{"formula": "Rb7O2Br3", "sg": "I4/mmm", "xc": "r2SCAN+rVV10", "mn* parallel to the (001) plane [m_0]": 0.39, "electron effective mass along c [m_0]": 0.43}
{"formula": "H-type La2Si2O7", "sg": "P-1", "xc": "DFT (r2SCAN)", "DOS effective mass md* of the conduction band [m_0]": 31, "electron effective density of states (Nc) at 300 K [cm^-3]": 4.2e+21, "energy separation between the two lowest conduction bands [eV]": 0.00, "mh* [m_0]": 12, "hole density-of-states effective mass [m_0]": 10, "300 K effective density of valence-band states NV [cm^-3]": 8e+20}
{"formula": "Pr4Pd10In21", "sg": "C2/m", "xc": "DFT (r2SCAN)", "reflectivity (450 nm) [%]": 59, "reflectivity (550 nm) [%]": 60, "reflectivity (633 nm) [%]": 60, "reflectivity (650 nm) [%]": 60}
{"formula": "Ca4Sb2S", "sg": "I-42d", "xc": "r2SCAN with spin–orbit coupling", "thermoelectric power of the undoped crystal at 900 K [μV K⁻¹]": 409}
{"formula": "SrFeNiP2", "sg": "I-4m2", "xc": "DFT (r2SCAN)", "ωp [eV]": 2.81, "RMS Fermi velocity [×10⁵ m/s]": 3.71, "ρ·λ [×10⁻¹⁶ Ω m²]": 23.5, "minimum plasma energy ħω_p [eV]": 1.75, "highest plasma frequency ωp in any direction [eV]": 3.22, "product of resistivity and electron mean free path along the most favourable axis [×10⁻¹⁶ Ω m²]": 18.0}
{"formula": "Hg3STe2(100) slab", "sg": "Imm2", "case": "6.7-Å-thick slab", "xc": "DFT (r2SCAN)", "E_vac − E_CBM [eV]": 4.3}
{"formula": "SrRuF6", "sg": "R-3m", "xc": "DFT (r2SCAN)", "mh (∥ ab) [m_0]": 28, "mh* along c [m_0]": 23}
{"formula": "AgAuTe4", "sg": "P2/c", "xc": "LAK, Reuss's bound, as under hydrostatic pressure", "bulk modulus B [GPa]": 25, "measured": "bulk modulus = 41.1 GPa (low-pressure monoclinic P2/c, single crystal, 300 K, high-pressure XRD)"}
{"formula": "Ag2Rh3Zn", "sg": "P4/mmm", "case": "using the Ag2Cu3Zn cell parameters", "xc": "DFT (r2SCAN)", "net magnetic moment μ [μ_B/atom]": 0.3}
{"formula": "Ti3GeO8", "sg": "Cmmm", "case": "(100) surface", "xc": "DFT (r2SCAN)", "VBM depth below vacuum [eV]": 7.8}
{"formula": "ordered BeTe0.75Se0.25", "sg": "Amm2", "case": "+3% biaxial strain parallel to (010)", "xc": "DFT (r2SCAN)", "softest optical mode frequency at q = 0 (negative if unstable) [cm^-1]": 31.47}
{"formula": "Zr2Ti2Co", "sg": "C2/m", "xc": "DFT (r2SCAN)", "interband imaginary permittivity ε″ at 0.5 eV": 82, "interband imaginary permittivity ε″ at 0.75 eV": 63, "interband imaginary permittivity ε″ at 1 eV": 47, "interband imaginary permittivity ε″ at 1.25 eV": 38, "interband imaginary permittivity ε″ at 1.5 eV": 31, "interband imaginary permittivity ε″ at 2 eV": 24}
{"formula": "Ag2Sc2TiS6", "sg": "P-31m", "xc": "DFT (r2SCAN)", "shear modulus [GPa]": 20.7, "E [GPa]": 56.4, "Poisson's ratio (μ)": 0.36, "ρ [g cm⁻³]": 4.20, "bulk modulus (K) [GPa]": 67.1, "AU": 6.6}
{"formula": "pucherite (BiVO4)", "case": "F_O, 8d (0.15, 0.31, 0.04), at the defect's most favourable chemical potentials", "xc": "r2SCAN with HSE06 band edges", "formation energy with the Fermi level at midgap [eV]": -0.34}
{"formula": "non-crystalline Zr-N-W (40 at.% N and 10 at.% W, balance Zr)", "xc": "DFT (r2SCAN)", "remark": "a learned potential made the glass; some cells are partly ordered", "phonon heat capacity Cv(500 K) in the harmonic approximation [J/(g K)]": 0.334, "phonon heat capacity Cv(600 K) in the harmonic approximation [J/(g K)]": 0.341}
{"formula": "RbLaO2(10-14) contacted by Zr3Si(100)", "xc": "r2SCAN+rVV10 with HSE06 band edges", "remark": "this method failed a lab check: a barrier's change between two metals on one substrate", "n-SBH [eV]": 0.35, "p-SBH [eV]": 4.40}
{"formula": "Y5Zn", "sg": "P4/mmm", "xc": "DFT (r2SCAN)", "V/N [A^3/atom]": 30}
{"formula": "BaSi6N8", "sg": "Imm2", "xc": "r2SCAN+rVV10", "shear modulus [GPa]": 115, "E [GPa]": 283}
{"formula": "P2Te2O9", "sg": "Cc", "xc": "DFT (r2SCAN)", "pressure derivative of the highest mode frequency [cm-1/GPa]": 3.2, "−∂ln ν/∂ln V for the topmost phonon mode": 0.16, "minimum Grüneisen coefficient of vibrational modes with wavenumbers of at least 50 cm-1": 0.1, "elastic bulk modulus [GPa]": 57}
{"formula": "ordered Ba1.5Sr1.5LaIn4", "sg": "I4/mmm", "xc": "r2SCAN+SOC", "remark": "doubtful: it includes the strain energy of another functional's geometry", "ΔHf [eV/atom]": -0.6}
{"formula": "Sc2MgNi", "sg": "P4/mmm", "xc": "DFT (r2SCAN)", "shear modulus [GPa]": 32.2, "E [GPa]": 83.0, "Poisson's ratio (μ)": 0.29, "ρ [g cm⁻³]": 3.65, "bulk modulus (K) [GPa]": 62.9, "AU": 1.8}
{"formula": "ZrOTe", "sg": "P4/nmm", "xc": "r2SCAN+rVV10", "calculated Eg (1L) [eV]": 0.99, "calculated minimum direct band gap of the monolayer [eV]": 1.26, "calculated monolayer bandgap with SOC [eV]": 0.79}
{"formula": "CaMgLaGa", "sg": "F-43m", "xc": "OFR2", "ΔHf [eV/atom]": -0.3}
{"formula": "CoSn", "sg": "P2_13", "xc": "DFT (PBEsol)", "V/N [A^3/atom]": 15}
{"formula": "Ca3Au3Zn", "sg": "C2/m", "xc": "DFT (r2SCAN)", "Au 5d orbital occupancy per atom": 9.8, "occupied Au 5d band center relative to the Fermi level [eV]": -4.86, "Zn 3d orbital occupancy per atom": 10, "occupied Zn 3d band center relative to the Fermi level [eV]": -7.63}
{"formula": "InP", "case": "Se_P–v_P pair", "xc": "hybrid DFT (HSE06)", "remark": "the host may rearrange around Se_P–v_P(0)", "(+2/0) CTL above the VBM [eV]": 0.81, "(+2/0) CTL below the CBM [eV]": 0.54}
{"formula": "amorphous Hf56La23Al21 oxide", "xc": "r2SCAN+rVV10", "remark": "a learned potential made the glass", "electronic dielectric constant": 4.06, "ε_static": 18.9}
{"formula": "Co4RhGa8", "sg": "P4/mmm", "case": "double counting: fixed, kelvin: 600", "xc": "r2SCAN+DMFT at 600 K with a fixed double counting, paramagnetic", "DMFT bandgap Eg in the PM phase [eV]": 0.0, "m*/m_band (DMFT)": 1.45, "max. long-lived local moment mz (DMFT, PM phase) [μB]": 0.30}
{"formula": "SnNi2Se3", "sg": "P-3m1", "xc": "DFT (r2SCAN)", "V/N [A^3/atom]": 19}
{"formula": "Rb2CaF4", "sg": "I4/mmm", "xc": "DFT (r2SCAN)", "nearest-neighbour Ca–F distance [Å]": 2.21, "nearest-neighbour Rb–F distance [Å]": 2.72}
{"formula": "CBr3F", "sg": "Pnma", "case": "at 1.5 GPa", "xc": "HSE06+D3(BJ)", "V/N [A^3/atom]": 23}
{"formula": "RhAl2", "sg": "Fm-3m", "xc": "DFT (r2SCAN)", "ΔHf [eV/atom]": -0.7}